{"compound": "SnAl2Ga3La3O14", "space_group": "P321, No. 150", "system": "at a temperature of 300 K", "method": "DFT-r2SCAN", "lattice thermal conductivity κL [W/(m K)]": 1.3, "isotopically pure lattice thermal conductivity [W/(m K)]": 1.3, "polycrystalline lattice thermal conductivity (100 nm grain size) [W/(m K)]": 1.3, "lattice thermal diffusivity (D_lat) [mm²/s]": 0.56, "isochoric volumetric heat capacity [MJ/(m³ K)]": 2.37, "specific-heat-weighted anharmonic phonon linewidth in percent of frequency": 4.7}
{"compound": "FrRb2H3", "space_group": "P-3m1", "method": "r2SCAN+rVV10", "minimum Rb–H interatomic distance [Å]": 2.99, "minimum Fr–H interatomic distance [Å]": 3.17}
{"compound": "InAuHf", "space_group": "P4/nmm, No. 129", "method": "DFT (LDA)", "remark": "doubtful: it includes the strain energy of another functional's geometry", "heat of formation [eV/atom]": -0.34}
{"compound": "1T-TaTe2", "space_group": "P-3m1, No. 164", "system": "sheet, 4-layer stack", "method": "rVV10", "energy of cleavage [J/m²]": 0.48}
{"compound": "(1 1 0) CuNiYMg surface", "space_group": "F-43m, No. 216", "system": "slab thickness = 11.4 Å", "method": "DFT (LDA)", "vacuum work function [eV]": 2.93}
{"compound": "Ti2BiKO6", "space_group": "R3, No. 146", "method": "DFT-HSE06", "theoretical lowest direct bandgap [eV]": 4.174, "median energy of optical transitions [eV]": 7.625, "experiment": "K0.5Bi0.5TiO3 (alloy, P4mm): optical gap = 3.01 eV (ceramic, direct, UV-visible)"}
{"compound": "Sn2Ga2In", "space_group": "P4/mbm, No. 127", "method": "DFT-r2SCAN", "worst-axis ρ0λ [×10⁻¹⁶ Ω m²]": 11.5}
{"compound": "ZnCu2GeTe3S", "space_group": "Cm, No. 8", "system": "electrons", "method": "HSE06+SOC", "maximum S²σ/τ at 300 K [×10¹⁰ W/(m K² s)]": 3.3, "maximum S²σ/τ at 600 K [×10¹⁰ W/(m K² s)]": 11, "maximum S²σ/τ at 900 K [×10¹⁰ W/(m K² s)]": 22}
{"compound": "Ga4Rh2RuSr", "space_group": "R-3m, No. 166", "method": "DFT-r2SCAN", "CIELAB lightness L*": 76, "CIE a*": -2, "b* coordinate in CIELAB colour space": 6, "CIELAB chroma C*": 6}
{"compound": "TaTl3S4", "space_group": "I-43m, No. 217", "system": "diffusion of interstitial sulfur, path: the easiest", "method": "r2SCAN+rVV10 on a learned potential's paths", "E_mig [eV]": 0.47}
{"compound": "Ca2LaSbO6", "space_group": "Pc", "method": "DFT-r2SCAN", "C46 [GPa]": -5.5}
{"compound": "Mn3Cu2CsTe6", "space_group": "C2/m, No. 12", "method": "r2SCAN+rVV10", "heat of formation [eV/atom]": -0.52}
{"compound": "Cu(001)/Mo2N(100) interface", "method": "r2SCAN+rVV10", "work of interfacial separation per unit area [J/m²]": 2.97, "work of adhesion (capped at twice the metal surface energy) [J/m²]": 2.97, "contact angle θ [degrees]": 62, "interface spacing [Å]": 2.05}
{"compound": "Y4NiIr3", "space_group": "Pmmm", "method": "DFT-r2SCAN", "λ_dip (reflectance) [nm]": 490, "R at the reflectance dip [%]": 36}
{"compound": "Ni12Fe3V", "space_group": "P4/mmm, No. 123", "method": "DFT-r2SCAN", "average volume of vanadium atoms by Bader partitioning [Å³]": 9.0, "average volume of iron atoms by Bader partitioning [Å³]": 10.1, "average volume of nickel atoms by Bader partitioning [Å³]": 11.2}
{"compound": "ZnCu2GeTeS3", "space_group": "P1, No. 1", "method": "DFT-HSE06", "theoretical minimum direct band gap [eV]": 1.64, "theoretical band gap with SOC [eV]": 1.57, "volumetric mass density [g/cm^3]": 4.86, "formation energy with respect to competing phases [meV/atom]": 41}
{"compound": "TaTi3Te8", "space_group": "R-3m, No. 166", "method": "r2SCAN+rVV10", "ħω_p [eV]": 2.39, "root-mean-square Fermi velocity [×10⁵ m/s]": 3.89, "λ × ρ0 [×10⁻¹⁶ Ω m²]": 36.2, "lowest Drude plasma frequency [eV]": 0.87, "ħω_p (max) [eV]": 2.86, "ρλ product along the best axis [×10⁻¹⁶ Ω m²]": 25.6}
{"compound": "W2KCs3S8", "space_group": "P-3m1, No. 164", "method": "r2SCAN+rVV10", "heat of formation [eV/atom]": -1.16}
{"compound": "Fe2ThGe2", "space_group": "I4/mmm, No. 139", "method": "DFT-r2SCAN", "d(log moment)/d(log volume)": 0.92, "B [GPa]": 119}
{"compound": "Cs3Cd2Cl7", "space_group": "I4/mmm", "method": "r2SCAN+rVV10", "Vzz at the Cd nucleus [×10²¹ V/m²]": -2.33, "quadrupole asymmetry parameter for cadmium": 0.00}
{"compound": "W2ZnO6", "space_group": "Cc, No. 9", "method": "r2SCAN+U", "300 K effective density of valence-band states NV [cm^-3]": 4.2e+20, "energy separation to the next valence band of the same spin [eV]": 0.00, "absolute energy difference between the majority- and minority-spin VBMs [eV]": 0.01}
{"compound": "Fe4Co4CaSr7O24", "space_group": "R3m, No. 160", "method": "r2SCAN+U", "net magnetization [μB per atom]": 0.70}
{"compound": "Nb4N5", "space_group": "I4/m, No. 87", "method": "DFT-r2SCAN", "volume [Å3/atom]": 11.3, "experiment": "volume = 11.28 Å³/atom (diffraction)"}
{"compound": "TbNd2Tl3Te6", "space_group": "C2/m, No. 12", "method": "DFT-HSE06", "remark": "4f levels left out", "theoretical minimum direct band gap [eV]": 1.76, "theoretical band gap with SOC [eV]": 0.82, "theoretical direct band gap with SOC [eV]": 1.57}